Task: estimate the r2SCAN+U result for MoFe3O6 [Pna21, no. 33].
Answer: mean atomic volume 11.2 Å³ per atom

Task: estimate the r2SCAN result for ScGa [Pm-3m].
Answer: mean atomic volume 18.6 Å³ per atom
In experiments on ScGa (Cmcm), the volume is 19.98 Å³/atom (diffraction).

Task: estimate the r2SCAN result for T′-phase CuEu2O4.
Answer: mean atomic volume 12.9 Å³ per atom

Q: What does r2SCAN+rVV10 give for Cs2Zn5(HPO4)6·4H2O [P-1, no. 2]?
A: The mean atomic volume is 11.9 Å³ per atom.

Q: What does LDA give for Hf2CN4 [P-3m1, no. 164]?
A: The mean atomic volume is 11.8 Å³ per atom.

Task: estimate the r2SCAN result for Nb2BaO6 [Pmma, no. 51] (-1.2% biaxial strain in the (001) plane).
Answer: mean atomic volume 13.9 Å³ per atom
Experiment gives unstrained Nb2BaO6 (P21/c) a volume of 13.86 Å³/atom (diffraction).

Task: estimate the r2SCAN+U result for Cr2Al4Zn3O12 [C2/m, no. 12].
Answer: mean atomic volume 9.7 Å³ per atom

Q: What does r2SCAN give for MgGa6Al [P4/mmm] (at 2.5 GPa)?
A: The mean atomic volume is 16.8 Å³ per atom.

Task: estimate the mBEEF result for AgTiHf [P4/nmm, no. 129].
Answer: mean atomic volume 18.4 Å³ per atom

Task: estimate the r2SCAN result for InAg2Sr [Pnma, no. 62].
Answer: mean atomic volume 25.3 Å³ per atom

Q: What does r2SCAN give for Rh3V [P63/mmc, no. 194]?
A: The mean atomic volume is 13.4 Å³ per atom.
Experimentally, Rh3V (Pm-3m) has a volume of 13.66 Å³/atom (diffraction).

Q: What does PBEsol give for PbHgBeSe4 [I-4, no. 82]?
A: The mean atomic volume is 26.2 Å³ per atom.